Calculated properties

crystal; symmetry; system; method; remark; result; experiment
trigonal Ag₂SbGaO₄; #164; -; r2SCAN meta-GGA; -; formation energy from the elements -0.9 eV/atom; -
triclinic CeBN₂; #2; -; r2SCAN meta-GGA; -; "B–N nearest-neighbor distance 1.44 Å; Ce–N nearest-neighbor distance 2.36 Å"; -
tetragonal Ba₄Zr₃O₁₀; #139; -; HISS; -; incompressibility 147 GPa; -
tetragonal BaLaIr₄Ge₄; #123; -; r2SCAN meta-GGA; -; "bare Drude plasma energy 3.33 eV; lowest principal unscreened plasma frequency 2.79 eV; lowest plasmon energy 13.56 eV; percentage of solar radiation absorbed by an opaque slab 51 %; visible light transmission (VLT) through a 10 nm film 32 %; width of the hyperbolic region 0.20 eV"; -
monoclinic Ta₈Sn; #12; -; r2SCAN meta-GGA; -; formation energy from the elements 0.0 eV/atom; -
orthorhombic LaYO₃; #74; -; HSE06 hybrid DFT; -; "calculated Eg^dir 5.21 eV; calculated band gap with SOC 5.21 eV"; -
rhombohedral Mg₆In₁₂Sn; #166; -; r2SCAN meta-GGA; -; (ρλ)_max (worst transport axis) 16.0 ×10⁻¹⁶ Ω m²; -
rock-salt KBr; #225; -; DFT (PBEsol); -; "Voigt–Reuss–Hill shear modulus 8.15 GPa; Young's modulus (Voigt–Reuss–Hill average) 20.81 GPa; elastic stiffness constant C11 36.90 GPa; elastic stiffness constant C12 4.79 GPa; elastic stiffness constant C44 4.99 GPa; Poisson's ratio (Hill) 0.276"; shear modulus 7.8 GPa (polycrystal, 298 K), Young's modulus 26.9 GPa (cubic, single crystal), C11 34.8 GPa (295 K), C12 5.8 GPa (adiabatic), C44 5.07 GPa (cubic, single crystal, 298 K), Poisson's ratio 0.282 (isotropic average of measured elastic constants)
tetragonal HgCdTe₂; #115; Te_Hg, defect formation energy minimized over growth conditions; r²SCAN+rVV10 with HSE06 band edges; further charges may be stable; "E_f(q = +2, EF = E_VBM) 0.99 eV; E_f(q = +1, EF = E_VBM) 1.09 eV; E_f(q = 0, EF = E_VBM) 1.39 eV"; -
B2 TiCo; #221; -; r2SCAN meta-GGA; -; "local magnetic moment on Ti -0.27 μB; local magnetic moment on Co 1.40 μB"; -
tetragonal LaAl₁₁ (0 0 1) surface; #141; -; r2SCAN meta-GGA; -; γ_surf 0.9 J m⁻²; -
hexagonal Sr₂CuZn₂Sb₃; #194; under 1.5 GPa pressure; r2SCAN meta-GGA; -; calculated electronic band gap 0.0 eV; -